Formula; Symmetry; Theory; Result; measured
tetragonal LaPdAuSn2; I-4m2; r²SCAN; "real part of the dielectric function at 633 nm 0.44; imaginary part of the dielectric function at 633 nm 16"; -
wurtzite BeO; P63mc; TASK; calculated band gap E_g 9.9 eV; band gap = 10.6 eV (wurtzite)
orthorhombic K3CoH6; Pnma; r²SCAN; "EFG V_zz (Co) 1.30 ×10²¹ V/m²; (V_xx − V_yy)/V_zz at the Co site 0.71; abs(C_Q) for Co 13.2 MHz; highest nuclear quadrupole resonance frequency of cobalt 2.67 MHz"; -
monoclinic KNa4(CN2)2(N3); C2/m; r²SCAN; magnetization M 0.0 μ_B/atom; -